First-principles data

## α'-strontium orthosilicate (Pnma)
DFT (r2SCAN) results
mass per unit volume: 4.56 g cm⁻³
energy relative to the most stable decomposition products: 6 meV per atom
cohesion energy: 6.09 eV per atom
experimental value: density 4.5 g/cm³ (orthorhombic, 298 K)

## NbFeGa (Imma)
DFT (r2SCAN) results
distance between nearest iron atoms: 2.44 Å
Fe–Ga nearest-neighbor distance: 2.48 Å
Nb–Ga nearest-neighbor distance: 2.89 Å

## Rb3YBr6 (R-3)
DSH results
theoretical smallest valence-to-conduction band gap at the same k-point: 7.679 eV

## YPtPdIn (F-43m), Cu substituting for Pt, 1 in 8
r2SCAN+SOC results
near-Fermi-level density of states (DOS, window half-width ≈ 0.4 eV): 0.461 states/eV per atom

## MgCdZn2TeSe3 (Cm), +0.75% shear deformation between [010] and [001]
DFT (PBEsol) results
remark: without LO-TO splitting
highest optical phonon frequency at Γ: 293 1/cm

## Be2As2O7 (C2/c)
hybrid DFT (HSE06) results
theoretical smallest valence-to-conduction band separation at the same k-point: 5.92 eV
theoretical E_gap with SO coupling: 5.88 eV

## cesium hexafluoroosmate(V) (R-3m), +3.6% shear deformation between [1-100] and [11-20]
r2SCAN+D3(BJ) results
total magnetic moment per atom: 0.4 μ_B/atom

## wurtzite zinc sulphide
LAK results
shear modulus (isotropic average): 39.6 GPa
Young's modulus of a randomly oriented polycrystal: 102 GPa
isotropic transverse contraction ratio: 0.286
C11: 140 GPa
C12: 58.3 GPa
C13: 40.7 GPa
experimental value: shear modulus 33.3 GPa (single crystal), Young's modulus 87.3 GPa (single crystal), Poisson's ratio 0.31 (single crystal), C11 124 GPa (single crystal, ultrasonic), C12 66.3 GPa, C13 50.9 GPa

## HfNi9Ga2 (P4/mmm)
r2SCAN with spin–orbit coupling results
hafnium orbital moment m_orb for S ∥ c: -0.002 Bohr magnetons
orbital moment of Hf for a-axis magnetisation: -0.002 Bohr magnetons

## F-43m ZnSe(110) on Ia-3 La2O3(110)
r2SCAN+rVV10 results
interfacial work of separation: 1.21 J/m^2
minimum interfacial distance: 1.93 Å
interface dipole (ID): 2.82 eV

## LiTaO2 (P63/mmc)
DFT (r2SCAN) results
largest phonon frequency in the Brillouin zone: 720 1/cm
zone-center wavenumber νLO of the highest longitudinal mode: 720 1/cm
DOS-weighted average phonon frequency ωav: 377 1/cm
Debye temperature from the mean phonon frequency: 723 K
maximum phonon gap width Δω_max: 0 1/cm
zero-point energy (ZPE): 70.1 meV per atom

## NbSn2S6 (R-3), atomically thin sheet, 1 monolayer
SevenNet-0 (machine-learned potential) results
remark: doubtful: it includes the strain energy of another functional's geometry
enthalpy of formation: -0.6 eV per atom

## Ni5AuSe8 (F-43m)
DFT (r2SCAN) results
size of the spin moment per nickel atom with spin-orbit interaction included: 0.57 Bohr magnetons
total spin magnetic moment with spin-orbit coupling: 1.61 μB per formula unit

## InAlP2 (I-42d), P self-interstitial, growth conditions giving the lowest defect formation energy
r2SCAN with HSE06 band edges results
remark: further charges may be stable
E_f(q = +3, EF = E_VBM): 1.85 eV
E_f(q = +2, EF = E_VBM): 1.97 eV
E_f(q = +1, EF = E_VBM): 2.09 eV
E_f(q = 0, EF = E_VBM): 3.22 eV
E_f(q = -1, EF = E_VBM): 4.68 eV

## Ni2Ti3V(PO4)6 (P1)
r2SCAN+U shifted to the HSE06 gap results
n∞: 1.89
clamped-ion dielectric permittivity ε(∞): 3.56
optical constant n at 589 nm: 1.80
birefringence in the long-wavelength limit: 0.189
optical birefringence at 589 nm: 0.159
direct optical absorption onset E_onset at 1 μm⁻¹: 1.52 eV

## Pnnm OsP2(010) on P63/mmc MoSe2(0001)
r2SCAN+rVV10 with HSE06 band edges results
valence band offset (OsP2 relative to MoSe2): -0.66 eV
conduction band offset (OsP2 relative to MoSe2): -0.68 eV

## boron monoselenide (R-3m), (0001)-plane biaxial strain: +0.8%
rev-vdW-DF2 results
lowest optical phonon frequency at Γ (imaginary shown as negative): 126.1 1/cm
orientation-averaged phonon thermal conductivity at 300 K: 65.33 W/(m·K)
lattice thermal conductivity perpendicular to the c axis at 300 K: 96.35 W/(m·K)
lattice thermal conductivity κL along c at 300 K: 3.308 W/(m·K)
mean phonon thermal conductivity κph at 300 K, excluding phonon-isotope scattering: 133.5 W/(m·K)

## hexagonal germania, F at the O position next to Al at the Ge position
hybrid DFT (HSE06) results
defect magnetic moment μ in the q = +1 state: 1 Bohr magnetons
defect magnetic moment μ in the q = 0 state: 0 Bohr magnetons

## Ba3(BO3)As (P63/mmc), B vacancy
r2SCAN with HSE06 band edges results
remark: further charges may be stable
unpaired electron number in the q = -1 state: 0.00
unpaired electron number in the q = -2 state: 1
unpaired electron number in the q = -3 state: 0.00

## Ba2Pt3AuIn4 (P-4m2)
DFT (r2SCAN) results
Ba 5d projected DOS at the Fermi level (states/eV per Ba atom): 0.51
Pt 5d projected DOS at the Fermi level (states/eV per Pt atom): 0.23
Au 5d projected DOS at the Fermi level (states/eV per Au atom): 0.077
In 5s projected DOS at the Fermi level (states/eV per In atom): 0.075
In 5p projected DOS at the Fermi level (states/eV per In atom): 0.59

## Y3ScTe4 (Cmmm)
r2SCAN+rVV10 results
modulus of rigidity (G): 28.2 GPa
Young's modulus E: 74.4 GPa
Poisson's coefficient ν: 0.32
mass per unit volume: 6.09 g cm⁻³
bulk modulus: 68.5 GPa
universal anisotropy index (5G_V/GR + KV/KR − 6): 5.6

## Rb3I2Cl (P-3m1)
r2SCAN+rVV10 results
remark: without LO-TO splitting
highest optical phonon frequency at Γ: 129 1/cm

## Hf3TiO8 (P-1)
hybrid DFT (HSE06) results
theoretical smallest valence-to-conduction band separation at the same k-point: 4.65 eV
theoretical E_gap with SO coupling: 4.59 eV
theoretical lowest direct bandgap including spin-orbit interaction: 4.65 eV

## Sr2Ca2Sb2S (I4/mmm)
hybrid DFT (HSE06) results
a-axis lattice constant: 5.190 Å
unit-cell parameter c: 17.16 Å
mass per unit volume: 3.815 g cm⁻³
mean distance to the closest neighbouring atom: 2.922 Å